{"formula": "ZrIr0.75Mn0.25Ge", "sg": "Pnma", "case": "disordered solid solution", "xc": "DFT-r2SCAN", "atomic volume [Å³/atom]": 17}
{"formula": "Zr5TiIr2", "sg": "P-4m2", "xc": "PET-OMat-S (machine-learned potential)", "atomic volume [Å³/atom]": 19}
{"formula": "YAlN2", "sg": "P3m1", "case": "-3% uniaxial strain along [1-100]", "xc": "PET-OMat-S (machine-learned potential)", "atomic volume [Å³/atom]": 14}
{"formula": "HfFe2Pt5", "sg": "I4/mmm", "xc": "DFT-r2SCAN", "atomic volume [Å³/atom]": 15}
{"formula": "MgCdHfO4", "sg": "Imma", "xc": "DFT-PBEsol", "atomic volume [Å³/atom]": 13}
{"formula": "Zn2Ge2Sb3As", "sg": "C2", "xc": "DFT-r2SCAN", "atomic volume [Å³/atom]": 27}
{"formula": "W3Al", "sg": "Pm-3n", "xc": "DFT-r2SCAN", "atomic volume [Å³/atom]": 15}
{"formula": "FePt2Au", "sg": "P4/mmm", "xc": "DFT-r2SCAN", "atomic volume [Å³/atom]": 15}
{"formula": "Ge6Si5C5", "sg": "Cm", "case": "at 6 GPa", "xc": "SevenNet-0 (machine-learned potential)", "atomic volume [Å³/atom]": 14}
{"formula": "Ta2Ni2Al", "sg": "P4/mbm", "xc": "DFT-r2SCAN", "atomic volume [Å³/atom]": 14}
{"formula": "FrHgI3", "sg": "C2/m", "xc": "r2SCAN+rVV10", "atomic volume [Å³/atom]": 46}
{"formula": "Ruddlesden-Popper Ba2ZrO4", "sg": "I4/mmm", "xc": "WC", "atomic volume [Å³/atom]": 17, "experimental value": "volume = 17.16 Å³/atom (diffraction)"}
{"formula": "Cu8As2P", "sg": "Immm", "xc": "DFT-r2SCAN", "atomic volume [Å³/atom]": 13}
{"formula": "CaAg4Si2", "sg": "Cmmm", "xc": "DFT-r2SCAN", "atomic volume [Å³/atom]": 19}
{"formula": "MgTe", "sg": "Fm-3m", "xc": "DFT-r2SCAN", "atomic volume [Å³/atom]": 26, "experimental value": "MgTe (P63mc): volume = 32.42 Å³/atom (diffraction)"}
{"formula": "BaCu4Si2", "sg": "I4/mcm", "xc": "DFT-r2SCAN", "atomic volume [Å³/atom]": 16}
{"formula": "La4Ti3O12", "sg": "R-3", "xc": "DFT-HSE06", "atomic volume [Å³/atom]": 12, "experimental value": "volume = 12.33 Å³/atom (diffraction)"}
{"formula": "Ba3PdO4", "sg": "R-3c", "xc": "DFT-r2SCAN", "atomic volume [Å³/atom]": 19}
{"formula": "MgTiAuIn", "sg": "P4mm", "xc": "DFT-r2SCAN", "atomic volume [Å³/atom]": 19}
{"formula": "PdCr2O6", "sg": "Pnnm", "xc": "r2SCAN+U", "atomic volume [Å³/atom]": 10}
{"formula": "InGaP2", "sg": "P4/mmm", "xc": "BEEF-vdW", "atomic volume [Å³/atom]": 20}
{"formula": "DyAu2In", "sg": "Fm-3m", "xc": "DFT-PBEsol", "atomic volume [Å³/atom]": 21, "experimental value": "volume = 20.40 Å³/atom (diffraction)"}
{"formula": "CsNdP4O12", "sg": "P21", "xc": "DFT-r2SCAN", "atomic volume [Å³/atom]": 16, "experimental value": "CsNdP4O12 (P21/c): volume = 14.13 Å³/atom (diffraction)"}
{"formula": "AuBrCl", "sg": "P21/m", "xc": "HSE06+D3(BJ)", "atomic volume [Å³/atom]": 26}
{"formula": "K3Au3H4F2", "sg": "Cm", "xc": "DFT-PBEsol", "atomic volume [Å³/atom]": 21}
{"formula": "gamma-MnSe", "xc": "DFT-r2SCAN", "atomic volume [Å³/atom]": 25, "experimental value": "volume = 24.70 Å³/atom (diffraction)"}
{"formula": "AgBi3S5", "sg": "C2/m", "case": "+3% biaxial strain in the (100) plane", "xc": "PET-MAD-S 1.6 (machine-learned potential)", "atomic volume [Å³/atom]": 26, "experimental value": "unstrained AgBi3S5 (C2/m): volume = 24.56 Å³/atom (293 K, diffraction)"}
{"formula": "Ag0.254Pt0.746", "sg": "Fm-3m", "case": "random alloy", "xc": "DFT-r2SCAN", "atomic volume [Å³/atom]": 16}
{"formula": "Y3AsTe2", "sg": "P-3m1", "case": "+1.5% biaxial strain in the (0001) plane", "xc": "DFT-HSE06", "atomic volume [Å³/atom]": 28}
{"formula": "AlGe4", "sg": "Pmm2", "xc": "DFT-r2SCAN", "atomic volume [Å³/atom]": 23}
{"formula": "In5N4Sb", "sg": "I-4", "xc": "DFT-r2SCAN", "atomic volume [Å³/atom]": 18}
{"formula": "Cu2CdSiSe2Te2", "sg": "C2", "xc": "DFT-r2SCAN", "atomic volume [Å³/atom]": 25}